Simulation summary

At the r2SCAN level, ScMnRu2 [P4/mmm] shows an electric field gradient Vzz at Sc of 0.43 ×10²¹ V/m², an EFG asymmetry parameter η at the Sc site of 0.00, a magnitude of the Sc quadrupole coupling constant of 2.28 MHz, a frequency of the uppermost Sc NQR line of 0.488 MHz, an electric field gradient Vzz at Mn of -0.12 ×10²¹ V/m² and an EFG asymmetry parameter η at the Mn site of 0.00. At the LDA level, Sc2PBi [R3m] shows a near-Fermi-level density of states (DOS, window half-width ≈ 0.2 eV) of 0.808 states/eV per atom and a mean Fermi velocity ⟨vF⟩ of 3.039 10⁵ m/s. According to r2SCAN, a (101)-oriented Sr2LaPt surface [P4/nmm] (half a plane of Sr termination above Pt) has a directionally averaged tensile surface stress of 0.0 N/m. According to r2SCAN, Ti4Sn2CN [P-3m1] has an unscreened free-carrier plasma energy ħω_p of 4.37 eV, a minimum unscreened plasma energy over polarizations of 2.23 eV, a lowest plasmon energy of 15.87 eV, a solar absorptance αs (opaque) of 45 %, a visible light transmittance of a 10 nm film of 25 % and a width of the energy range where the principal components of Re ε differ in sign of 0.00 eV. At the r2SCAN+rVV10 level, MgAl2Te2Se2 [P1] shows a bulk-to-shear modulus ratio of 1.89, a compressional wave velocity of 3.84 km/s, a transverse elastic wave velocity vt of 2.14 km/s, an average speed of sound of 2.38 km/s, a TD of 232 K and a minimum lattice contribution to the thermal conductivity of 0.48 W/m-K. At the r2SCAN+rVV10 level, AgCl2 [C2/m] shows a largest local moment of 0.35 Bohr magnetons, a magnetization of 0.00 T and a FM stabilisation energy against the most favourable competing order of -25.5 meV per magnetic atom. At the r2SCAN+U level, Mg2V3O8 [C2/m] (at 600 K) shows a median free path of the heat carriers of 12 nm, a median phonon group velocity (heat-carrying modes) of 4.6 km/s and a median relaxation time of heat-carrying phonons of 2.2 ps. According to r2SCAN, NiCuZnGa [F-43m] (remark: metallic, and in good metals electrons carry most of the heat) has a bulk-to-shear modulus ratio of 3.42, a compressional wave velocity of 4.95 km/s, a transverse elastic wave velocity vt of 2.27 km/s, an average speed of sound of 2.56 km/s, a TD of 331 K and a minimum lattice contribution to the thermal conductivity of 1.0 W/m-K. According to HSE06, zirconium substitution for nickel at the NiSi2(110)/Si(110) interface (1.59×10¹⁴ per cm²) (remark: another sort of site lies lower; an idealized interface; the same calculation in r2SCAN failed its lab check) has an energy with respect to the main interfacial site when replacing nickel in the first atomic layer of NiSi2 of 0.00 eV, an energy with respect to the main interfacial site when replacing silicon in the first atomic layer of NiSi2 of -1.34 eV and a dopant energy on the Ni sublattice deep inside NiSi2, relative to the primary interface site of 1.19 eV. According to PET-OMAD-S+D3(BJ) (machine-learned potential), Rb4SSe [R-3m] has a ΔEf of -1.13 eV atom⁻¹. According to r2SCAN+rVV10, Rb2P3 [Fmmm] has a hole effective mass along the b axis of 0.52 mₑ, a m*h,a of 1.1 mₑ and a hole effective mass along c of 1.5 mₑ. According to PBEsol, MnFe2MgN [P4/mmm] has a theoretical Eg of 0.00 eV. At the r2SCAN+rVV10 level, hexagonal YB2(10-11) grown on bcc Nb(110) shows a W_sep of 3.46 J m⁻², a d_min (film–substrate) of 2.42 Å and a junction contact potential of -1.35 eV. In experiments on Th7Fe3 (P63mc), the Debye temperature is 152 K (from the low-temperature heat capacity, on a polycrystal). According to r2SCAN, Th7Fe3 [P63mc] (remark: metallic, and in good metals electrons carry most of the heat) has a bulk-to-shear modulus ratio of 3.23, a compressional wave velocity of 2.68 km/s, a transverse elastic wave velocity vt of 1.26 km/s, an average speed of sound of 1.41 km/s, a TD of 143 K and a minimum lattice contribution to the thermal conductivity of 0.34 W/m-K. At the r2SCAN with spin–orbit coupling level, Zn5TeSe4 [I-4m2] shows an intrinsic σ/τ along the a axis at 900 K of 0.00089 ×10¹⁸ per Ω m s and a ratio of c-axis electrical conductivity to relaxation time at 900 K without doping of 0.00074 ×10¹⁸ per Ω m s. According to PBEsol, LaAuO [R-3m] (remark: without LO-TO splitting) has an ω_max(Γ) of 372 cm⁻¹. According to PBEsol, NbMnCo4 [F-43m] has an ωp for majority-spin electrons of 2.3 eV, a Fermi-level DOS of majority-spin electrons of 0.31 per eV per atom, an e–ph coupling parameter λ_maj of majority-spin electrons of 0.21, a λtr (majority spin) of 0.22, a spin-resolved plasma frequency (minority channel) of 2.0 eV and a N(EF) for minority spin of 0.92 per eV per atom. According to r2SCAN, Nb3Ru4Ga [R-3m] has an unscreened free-carrier plasma energy ħω_p of 2.50 eV, a minimum unscreened plasma energy over polarizations of 1.87 eV, a lowest plasmon energy of 14.36 eV, a solar absorptance αs (opaque) of 42 %, a visible light transmittance of a 10 nm film of 12 % and a width of the energy range where the principal components of Re ε differ in sign of 0.00 eV. According to PBEsol, the (111) surface of Mo6IrSi [Pm-3] has a surface energy of 3.22 J m⁻². At the r2SCAN with spin–orbit coupling level, hole-type charge carriers in BaVO2(AsO4) [P21/c] shows a highest power factor normalised by the relaxation time at room temperature of 10 ×10¹⁰ W/(m K² s). According to HSE06 with spin–orbit coupling, SrPtSi [P213] has an intrinsic σ/τ at room temperature of 150 ×10¹⁸ per Ω m s, an intrinsic σ/τ at 600 K of 150 ×10¹⁸ per Ω m s and an intrinsic σ/τ at 900 K of 150 ×10¹⁸ per Ω m s. At the r2SCAN level, Na4Li8Sn3P [Pm-3m] shows a lowest plasma energy ħω_p over all polarisations of 3.53 eV, an intermediate principal plasma energy normalized to the largest of 1, an α_sol (flat surface) of 52 %, a visible light transmittance of a film 10 nm thick of 90 %, a plasmonic quality factor −ε1/ε2 at 633 nm of 0.00 and a reflectivity at 633 nm of 15 %. According to r2SCAN, Mo3Mn [Cmmm] has a NN Mo–Mn separation of 2.67 Å and a smallest molybdenum–molybdenum separation d_min of 2.70 Å. According to r2SCAN, Ba2TlTaO6 [Fm-3m] (on the lattice of Ra2TlTaO6) has a static dielectric constant of 54.0. According to r2SCAN, RbMgAs [P4/nmm] has an elastic stiffness constant C13 of 14.71 GPa, an elastic stiffness constant C33 of 35.38 GPa, an elastic stiffness constant C44 of 11.40 GPa, a ν (Hill average) of 0.229, a longitudinal wave speed cL in a polycrystal of 3.749 km/s and a shear sound speed (polycrystalline) of 2.224 km/s. At the r2SCAN level, Er2O2(CN2) [P-3m1] shows an average phonon frequency of the Er atoms of 146 cm⁻¹, an average phonon frequency of the C atoms of 859 cm⁻¹, an average phonon frequency of the O atoms of 465 cm⁻¹ and an average phonon frequency of the N atoms of 562 cm⁻¹. According to HSE06+D3(BJ), VSnPtSe6 [Cm] (spins ferromagnetic) has a net magnetization of 0.16 μB/atom. According to SevenNet-l3i5 (machine-learned potential), YCu2Zn3 [P6/mmm] has a Hill shear modulus of 34.25 GPa, a VRH-averaged elastic modulus E of 91.32 GPa, an elastic stiffness constant C11 of 133.6 GPa, an elastic stiffness constant C12 of 64.99 GPa, an elastic stiffness constant C13 of 66.92 GPa and an elastic stiffness constant C33 of 158.8 GPa. At the MACE-MPA-0 (machine-learned potential) level, ZnAg6Al [P-6m2] shows a lowest optical phonon frequency at Γ (imaginary shown as negative) of 33.21 cm⁻¹. Measurements on LaWN3 (R3c) find a band gap of 1.2 eV (powder). According to HSE06, LaWN3 [Pmc21] has a theoretical Eg of 1.14 eV. At the HSE06 with spin–orbit coupling level, half-Heusler LiGaSi shows a S (undoped, τ ∝ 1/DOS, 300 K) of 356 μV/K, a S (undoped, τ ∝ 1/DOS, 600 K) of 179 μV/K and a S (undoped, τ ∝ 1/DOS, 900 K) of 150 μV/K. According to r2SCAN, Mg6PdO8 [Fm-3m] (at 600 K) has a frequency at 50% cumulative lattice thermal conductivity of 108 cm⁻¹ and a frequency at 90% cumulative lattice thermal conductivity of 369 cm⁻¹.